{"formula": "NbTiCN", "sg": "P4/mmm", "case": "on the lattice of ZrNbCN", "xc": "PBEsol+DMFT", "electronic heat capacity coefficient γ [mJ/(mol K²)]": 5.040}
{"formula": "In6Ni6Ca", "sg": "Immm", "xc": "r2SCAN meta-GGA", "energy above hull [meV/atom]": 45, "cohesive energy [eV/atom]": 3.64, "states at Fermi level [per eV per atom]": 0.59, "unenhanced Sommerfeld coefficient [mJ/(mol K²)]": 18.1, "density [g/cm³]": 8.42}
{"formula": "Sc6P3Se2S", "sg": "C2/m", "xc": "r2SCAN meta-GGA", "energy above hull [meV/atom]": 13, "cohesive energy [eV/atom]": 5.41, "states at Fermi level [per eV per atom]": 0.38, "unenhanced Sommerfeld coefficient [mJ/(mol K²)]": 10.7, "density [g/cm³]": 3.99}
{"formula": "VWSiGe3", "sg": "Amm2", "xc": "PBEsol+DMFT", "electronic heat capacity coefficient γ [mJ/(mol K²)]": 5.988}
{"formula": "InGe2SbTe5", "sg": "P3m1", "xc": "r2SCAN+rVV10", "energy above hull [meV/atom]": 48, "cohesive energy [eV/atom]": 3.04, "states at Fermi level [per eV per atom]": 0.33, "unenhanced Sommerfeld coefficient [mJ/(mol K²)]": 6.93, "density [g/cm³]": 6.33, "formation energy with spin-orbit coupling [eV/atom]": -0.139, "experiment": "InGe2SbTe5 (trigonal, P-3m1): density = 6.4356 g/cm³ (X-ray density from lattice parameters)"}
{"formula": "PdCoMn4V6", "sg": "I4/mmm", "xc": "PBEsol+DMFT", "electronic heat capacity coefficient γ [mJ/(mol K²)]": 43.15}
{"formula": "CaIrZnSn", "sg": "Cmc21", "xc": "r2SCAN meta-GGA", "energy above hull [meV/atom]": 23, "cohesive energy [eV/atom]": 4.01, "states at Fermi level [per eV per atom]": 0.42, "unenhanced Sommerfeld coefficient [mJ/(mol K²)]": 3.92, "density [g/cm³]": 8.45, "formation energy with spin-orbit coupling [eV/atom]": -0.517}
{"formula": "In5Pd6Ni", "sg": "Immm", "xc": "r2SCAN meta-GGA", "energy above hull [meV/atom]": 67, "cohesive energy [eV/atom]": 3.90, "states at Fermi level [per eV per atom]": 0.39, "unenhanced Sommerfeld coefficient [mJ/(mol K²)]": 11.2, "density [g/cm³]": 10.55}
{"formula": "Sn2PdSc", "sg": "I4/mmm", "xc": "r2SCAN meta-GGA", "energy above hull [meV/atom]": 91, "cohesive energy [eV/atom]": 4.23, "states at Fermi level [per eV per atom]": 0.51, "unenhanced Sommerfeld coefficient [mJ/(mol K²)]": 4.84, "density [g/cm³]": 7.76, "formation energy with spin-orbit coupling [eV/atom]": -0.565}
{"formula": "Cd3LiRb4F12", "sg": "Im-3m", "xc": "r2SCAN meta-GGA", "energy above hull [meV/atom]": 14, "cohesive energy [eV/atom]": 3.56, "states at Fermi level [per eV per atom]": 0.28, "unenhanced Sommerfeld coefficient [mJ/(mol K²)]": 13.0, "density [g/cm³]": 4.68}
{"formula": "layered perovskite MoSr2O4", "sg": "I4/mmm", "case": "+1% uniaxial strain along [001]", "xc": "PBEsol+DMFT", "electronic heat capacity coefficient γ [mJ/(mol K²)]": 11.046, "experiment": "MoSr2O4 (I4/mmm): Sommerfeld coefficient = 11.97 mJ/(mol K²) (below 10 K, by heat-pulse calorimetry, on a polycrystal)"}
{"formula": "ZnTi5", "sg": "P-62m", "xc": "r2SCAN meta-GGA", "energy above hull [meV/atom]": 57, "cohesive energy [eV/atom]": 4.18, "states at Fermi level [per eV per atom]": 0.49, "unenhanced Sommerfeld coefficient [mJ/(mol K²)]": 6.90, "density [g/cm³]": 5.07}